Simulation summary

SrFeSn3 (I4mm) was studied in PBEsol, where its average volume per atom equals 24.3 Å³/atom.
Within PBEsol, the MnFeC(10-11) surface (P6_3mc) (non-spin-polarized) is found to have an E_surf of 3.36 J/m2.
Within r2SCAN+rVV10, HfTe3(10-1)/AgScO2(01-12) (remark: this method failed a lab check: work of separation) is found to have an ideal work of separation (W_sep) of 0.58 J/m2.
Within r2SCAN with HSE06 band edges, interstitial H in rhombohedral LaAlO3 (R-3c) (in the growth that favours it most) (remark: further charges may be stable) is found to have a ΔEf(q = +1) with the Fermi energy at the VBM of -0.81 eV and a ΔEf(q = -1) with the Fermi energy at the VBM of 7.58 eV.
Within r2SCAN, CaTiPt (P4/nmm) is found to have an interband ε2 at 0.5 eV of 35, an interband ε2 at 0.75 eV of 19, an interband ε2 at 1 eV of 12, an interband ε2 at 1.25 eV of 8.9, an interband ε2 at 1.5 eV of 16 and an interband ε2 at 2 eV of 15.
Within r2SCAN+U+rVV10, KAgMnCl4 (P2_1/m) is found to have a magnetic moment per atom of 0.00 Bohr magnetons per atom.
FeCoGa2 (I4/mmm) was studied in r2SCAN, where its site-averaged Fe spin moment (incl. induced contributions) equals 2.13 Bohr magnetons.
LiCuGa2O4 (P-6m2) was studied in HSE06, where its minimum optical phonon frequency ω_min at the Γ point (imaginary modes negative) equals -198.5 1/cm.
Within r2SCAN+rVV10, CH6F6N3P (R-3m) is found to have an EFG tensor eigenvalue Vzz for N of -9.01 ×10²¹ V/m², a η of the EFG at N of 0.27, a N quadrupolar coupling magnitude of 4.45 MHz and a highest N NQR frequency of 3.65 MHz.
CsGaOF2 (Pbcm) was studied in r2SCAN, where its self-trapping energy for holes equals 1.10 eV and its position of the hole polaron level relative to the valence band edge equals 2.64 eV.
Within r2SCAN, Ba8In6O17 (C2/m) is found to have a stiffness matrix element C11 of 131 GPa, a stiffness matrix element C12 of 78.1 GPa, a stiffness matrix element C13 of 52.0 GPa, a stiffness matrix element C22 of 155 GPa, a stiffness matrix element C23 of 73.4 GPa and a stiffness matrix element C33 of 121 GPa.
Within r2SCAN, the Tl2SeCl2Br4(1 0 1) surface (I4/m) (11.6 Å thick) is found to have a surface ionization potential (IP) of 6.87 eV.
Within r2SCAN+rVV10, TlGeON (Pca2_1) is found to have an occupation n_6s per Tl atom of 1.7, a thallium 6s band centre (filled states only, valence band top at zero) of -3.10 eV, an occupation n_6p per Tl atom of 0.8, a thallium 6p band centre (filled states only, valence band top at zero) of -2.70 eV, an occupation n_4s per Ge atom of 0.7 and a germanium 4s band centre (filled states only, valence band top at zero) of -8.53 eV.
Rb2FeSnCl6 (Immm) was studied in r2SCAN+U+rVV10, where its conduction-band effective mass equals 2.00 m_e.
Within r2SCAN, Nb3RhIr2 (P4/mmm) is found to have an interband ε2 at 0.5 eV of 50, an interband ε2 at 0.75 eV of 29, an interband ε2 at 1 eV of 19, an interband ε2 at 1.25 eV of 11, an interband ε2 at 1.5 eV of 12 and an interband ε2 at 2 eV of 29.
CoRhIn4 (Pmmm) (1/1 superlattice) was studied in vdW-DF-cx, where its formation enthalpy equals -0.09 eV per atom.
Within SCAN, CaCu2GeSe4 (I-4) is found to have an average volume per atom of 24.3 Å³/atom.
Within r2SCAN+rVV10, Cs2SeS4 (C2/m) is found to have a hole eff. mass (c direction) of 0.42 m_e, a hole effective mass along the b axis of 1.5 m_e and a hole effective mass perpendicular to the bc plane of 10 m_e.
Co2NiGa8 (Cmmm) was studied in r2SCAN, where its ⟨ε2^inter⟩ (800–2500 nm) equals 41.
Within r2SCAN+rVV10, Ba7SnBi2O2 (I4/mmm) is found to have a formation enthalpy of -1.70 eV per atom.
Within HSE06, a neutral O vacancy in ZnBeO2 (I-42d) (O-rich) is found to have a defect formation energy of 5.10 eV.
Within Tersoff (force field), wurtzite BeO (uniaxial strain ε = +1% along [11-20]) is found to have an average volume per atom of 7.5 Å³/atom. In the lab, unstrained BeO (P63mc) shows a volume of 6.90 Å³/atom (diffraction).
BaCa2Au9 (R-3m) was studied in r2SCAN, where its g(EF) equals 0.36 per eV per atom.
MgAs2O6 (C2/m) was studied in r2SCAN, where its minimum optical phonon frequency ω_min at the Γ point (imaginary modes negative) equals 87.35 1/cm, its orientationally averaged electronic relative permittivity εr,∞ equals 3.183 and its directionally averaged long-wavelength refractive index equals 1.784.
La7Al (Fm-3m) was studied in r2SCAN, where its occupation n_5d per La atom equals 2.3, its occupied La 5d band centre relative to EF equals -1.01 eV, its occupation n_4f per La atom equals 0.1, its occupied La 4f band centre relative to EF equals -0.63 eV, its occupation n_3p per Al atom equals 2.0 and its occupied Al 3p band centre relative to EF equals -1.41 eV.
Within r2SCAN + SOC, electron carriers in perovskite NdScO3 is found to have a S at carrier concentration 1e+18 cm⁻³ and T = 900 K of -801 uV/K, a S at carrier concentration 1e+19 cm⁻³ and T = 900 K of -602 uV/K, a S at carrier concentration 1e+20 cm⁻³ and T = 900 K of -405 uV/K and a S at carrier concentration 1e+21 cm⁻³ and T = 900 K of -212 uV/K.
Within r2SCAN+U, inverse spinel NiGa2O4 (Imma) is found to have a pressure coefficient of the highest-frequency mode of 5.1 cm-1/GPa, a −∂ln ν/∂ln V for the topmost phonon mode of 1.49, a lowest mode Grüneisen constant from 50 cm-1 upwards of 0.04 and a bulk modulus of 212 GPa.
Within r2SCAN, HfTa2O7 (C2/c) is found to have a magnetic moment per atom of 0.00 Bohr magnetons per atom.
Hf2NbMn (P4/mmm) was studied in r2SCAN, where its interband ε2 at 0.5 eV equals 94, its interband ε2 at 0.75 eV equals 66, its interband ε2 at 1 eV equals 46, its interband ε2 at 1.25 eV equals 31, its interband ε2 at 1.5 eV equals 24 and its interband ε2 at 2 eV equals 14.
LaAgW2O8 (C2/m) was studied in r2SCAN, where its average volume per atom equals 13.8 Å³/atom.
Within r2SCAN+SOC, MoPt2 (Immm) (-0.8% biaxial strain in the (100) plane) is found to have an average volume per atom of 14.9 Å³/atom. Experimentally, unstrained MoPt2 (Immm) has a volume of 15.06 Å³/atom (diffraction).
the Sr2Ga3Sn(1 1 0) surface (Fmmm) was studied in r2SCAN, where its E_surf equals 0.82 J/m2.